[PBEsol] tetragonal ZrGa3 [I4/mmm]: crystal density = 7.402 g cm⁻³, average distance from each atom to its closest neighbor = 2.731 angstrom, unit cell dimension a = 3.862 angstrom, c lattice constant = 9.039 angstrom, average Zr-site bond length (12 nearest neighbors) = 2.892 angstrom [experiment: a = 3.971, c = 8.729 Å (diffraction)]
[PET-OMAD-S (machine-learned potential)] body-centered cubic Ta, external pressure of 12 GPa: Hill shear modulus = 32.31 GPa, Hill-averaged Young's modulus = 92.40 GPa, C11 = 255.0 GPa, C12 = 202.3 GPa, C44 = 37.00 GPa, Poisson's ratio ν_H in the Hill approximation = 0.430 [experiment: Ta (Im-3m) at ambient pressure: shear modulus = 69 GPa (0 K), C11 = 267 GPa (single crystal, 300 K); Ta (bcc, Im-3m) at ambient pressure: Young's modulus = 180 GPa, C12 = 158 GPa (single crystal), Poisson's ratio = 0.34 (298 K); Ta (cubic, Im-3m) at ambient pressure: C44 = 82.55 GPa (single crystal, 298 K)]
[LDA] ordered GaSe0.5S0.5, ultrathin sheet, parallel bilayer, Se-on-S stacking: interlayer binding energy E_b of the two sheets = 0.076 J/m^2
[r²SCAN+U] ferberite (FeWO4): crystal density = 7.46 g cm⁻³, energy relative to competing phases = -83 meV atom⁻¹ [experiment: density = 7.51 g/cm³ (ferberite, 298 K)]
[r²SCAN+U] rhombohedral Co2Fe3AlO8 [R3m]: V/N = 10.4 Å³ per atom
[r²SCAN+rVV10] monoclinic BiHgSe2Br [C2/m]: formation energy = -0.44 eV atom⁻¹
[PET-OMat-S (machine-learned potential)] hexagonal Y2MnNiO6 [P-6m2], 1/1 superlattice: Debye temperature (elastic) = 509.3 K
[LDA] PbF2 [Fm-3m]: V/N = 16.3 Å³ per atom [experiment: volume = 17.38 Å³/atom (diffraction)]